Calculated properties

Compound  Symmetry  System  Method  Luminescence energy of divalent manganese [eV]
Mg1 O6 Sr2 Te1  C2/m  ion: Mn2+  a hybrid's calculation of manganese's light (HSE06 ΔSCF on r2SCAN+U's structure, scaled to measurement)  2.09
ordered Mg0.75Zn0.25O  P-43m  -  a hybrid's calculation of manganese's light (HSE06 ΔSCF on r2SCAN+U's structure, scaled to measurement)  2.319